According to DFT-HSE06, CuBa₃Sb₂O₉ (C2/m) has a theoretical E_g^dir of 1.85 eV and a theoretical band gap with SOC of 1.78 eV.
At the DFT-HSE06 level, Na₂TiP₂O₈ (P3̄) shows a theoretical E_g^dir of 4.72 eV and a theoretical band gap with SOC of 4.64 eV.
According to DFT-r2SCAN, MgY₃La (C2/m) has a C44 of 31.1 GPa, a C55 of 26.9 GPa, a C66 of 36.9 GPa, a C15 of 10.7 GPa, a C25 of -3.9 GPa and a C35 of -3.9 GPa.
According to DFT-HSE06, Oᵢ in MgBa₂B₆O₁₂ (R3̄) (remark: further charges may be stable) has a (2+/0) thermodynamic transition level above the valence band edge of 0.20 eV, a (2+/0) thermodynamic transition level below the conduction band edge of 6.99 eV, a (0/2-) thermodynamic transition level above the valence band edge of 2.80 eV and a (0/2-) thermodynamic transition level below the conduction band edge of 4.39 eV.
According to DFT-r2SCAN, Nb₃Ge₅ (P3₁) has a density of 8.14 g/cm^3, an energy above the convex hull of competing phases of 79 meV/atom, a cohesive energy (E_coh) of 5.12 eV atom⁻¹ and an electronic DOS g(E_F) of 0.43 per eV per atom.
According to DFT-r2SCAN, BaSn2S3 (P21/m) has a band gap E_g neglecting spin-orbit coupling (r2SCAN) of 1.55 eV.
According to DFT-PBEsol, Na2TlAsO4 (I-42m) (on the lattice of Na2TlPO4) has a second-order elastic constant C44 of -78.65 GPa.
According to DFT-r2SCAN, Zn₅MgSc₆ (Immm) has a C44 of 66.7 GPa, a C55 of 27.0 GPa and a C66 of 70.9 GPa.
According to DFT-r2SCAN, Zr (Cmcm) has a mean atomic volume of 23.2 Å3/atom. As measured, Zr (Im-3m) has a volume of 23.72 Å³/atom (diffraction).
According to DFT-r2SCAN, Fe₃Ge (I4/mmm) has a density of 8.18 g/cm^3, an energy above the convex hull of competing phases of 48 meV/atom, a cohesive energy (E_coh) of 4.50 eV atom⁻¹ and an electronic DOS g(E_F) of 0.57 per eV per atom.
At the r2SCAN+rVV10 level, the (101̄) facet of Sc₆As₅Se (C2/m) shows a surface energy γ of 0.87 J/m^2.
At the r2SCAN+rVV10 level, Ru₃(CO)₆Cl₆·8H₂O (P1̄) shows a density of states effective mass for electrons of 11 m_e, a N_C (300 K) of 8.6e+20 cm⁻³, a splitting between the lowest and second-lowest conduction bands of 0.00 eV, a m_dh* of 18 m_e, an effective density of states in the valence band at room temperature of 1.9e+21 cm⁻³ and a VB1–VB2 splitting of 0.16 eV.
According to DFT-r2SCAN, In₃Ag₈Y (P3m1) has a reflectivity (450 nm) of 73 %, a reflectivity (550 nm) of 77 %, a reflectivity (633 nm) of 78 % and a reflectivity (650 nm) of 78 %.
According to DFT-r2SCAN, rock-salt HgPo has a bulk modulus B of 49 GPa.
According to r2SCAN+rVV10, C17H15BrOS (P21) has a conduction-band effective mass at 3° from the a axis of 5.2 m_e, an electron effective mass m_e* along the b direction of 33 m_e and an electron effective mass at 3° from c* of 35 m_e.
According to DFT-r2SCAN, Sc₈Si₃Te₄Se (R3̄m) has a mean atomic volume of 23.1 Å3/atom.
At the r2SCAN+U+rVV10 level, SnMn₃Rb₄Cl₁₂ (Im3̄m) shows an E_hull of 28 meV/atom, a density of 3.19 g/cm^3 and a formation energy E_f calculated with spin–orbit coupling (SOC) of -1.827 eV atom⁻¹.
At the PET-OMat-S (machine-learned potential) level, FeB2 (Pmmn) shows a mean atomic volume of 7.6 Å3/atom. Experiment gives FeB2 (P6/mmm) a volume of 8.12 Å³/atom (diffraction).
According to r2SCAN + SOC, electrons in PtSO4 (P42/m) (remark: The electrons are so heavy that they may hop rather than move in bands, which the calculation assumes) has a thermopower at 900 K for a doping level of 1e+18 cm⁻³ of -850 μV K⁻¹, a thermopower at 900 K for a doping level of 1e+19 cm⁻³ of -651 μV K⁻¹, a thermopower at 900 K for a doping level of 1e+20 cm⁻³ of -453 μV K⁻¹ and a thermopower at 900 K for a doping level of 1e+21 cm⁻³ of -253 μV K⁻¹.
According to DFT-PBEsol, Ag₃La₃Si₂Ge (P6̄2m) (same cell size and shape as Gd₃Ag₃Si₂Ge) has a bulk modulus B of 123 GPa.
According to r2SCAN+rVV10, C₁₃H₁₂F₃IN₂ (P1̄) has a minimum carbon–hydrogen bond distance d_min of 1.08 Å, a minimum carbon–fluorine bond distance d_min of 1.33 Å, a minimum carbon–nitrogen bond distance d_min of 1.34 Å, a shortest C–C bond length of 1.38 Å and a minimum carbon–iodine bond distance d_min of 2.12 Å.
According to DFT-HSE06, the (001) facet of CuLi₂O₂ (C2/m) (Li termination above O, from the bulk band edges) has a surface ionization potential of 4.21 eV.
According to DFT-r2SCAN, BiPt₂Hf₂KSb₂ (P3m1) has a net magnetic moment μ of 0.00 μB/atom.
According to DFT-r2SCAN, Cu₂Ca₃SrO₆ (Cm) has a density of states effective mass for electrons of 5.0 m_e, a N_C (300 K) of 2.8e+20 cm⁻³, a spacing of the two lowest conduction bands in the spin channel of the CBM of 0.12 eV, a hole effective mass m_h* of 0.84 m_e, a m_dh* of 3.5 m_e and an effective density of states in the valence band at room temperature of 1.6e+20 cm⁻³.